Simulation summary

| formula | space group | functional | remark | formation energy from the elements [eV atom⁻¹] | lab value |
|---|---|---|---|---|---|
| CaLaCuSeS2 | Cmcm | r2SCAN meta-GGA | - | -1.85 | - |
| Ni4Ir3 | No. 139 | r2SCAN meta-GGA | - | 0.06 | - |
| YCuPbS3 | P21/m | GGA-PBEsol | doubtful: it relaxed to a cell whose proportions differ from the given one's by over 8% | -1.17 | - |
| Pd4S3O | No. 121 | r2SCAN meta-GGA | - | -0.48 | - |
| Ag2CoSiO4 | No. 121 | r2SCAN+rVV10 | - | -1.46 | - |
| Cs2AgBaCl5 | Cmc21 | r2SCAN+rVV10 | - | -2.15 | - |
| FePdSbO5 | No. 4 | r2SCAN+U+rVV10 | - | -1.40 | - |
| soddyite (U2SiO8·2H2O) | - | r2SCAN+rVV10 | - | -2.43 | formation enthalpy -4045 kJ/mol for U2SiH4O10 (at 298 K, by oxide melt solution calorimetry) |
| epsilon-Cu3Sn | Cmcm | GGA-PBEsol | - | -0.01 | Cu3Sn (orthorhombic Cu3Ti type, Pmmn): formation enthalpy -32.8 kJ/mol |
| Ba15Sc16Ir4O45 | No. 12 | HSEsol | - | -3.10 | - |
| NaKTa2S4 | No. 164 | WC | doubtful: it includes the strain energy of another functional's geometry | -1.25 | - |
| MnRuRhGe | F-43m | GGA-PBEsol | - | -0.32 | - |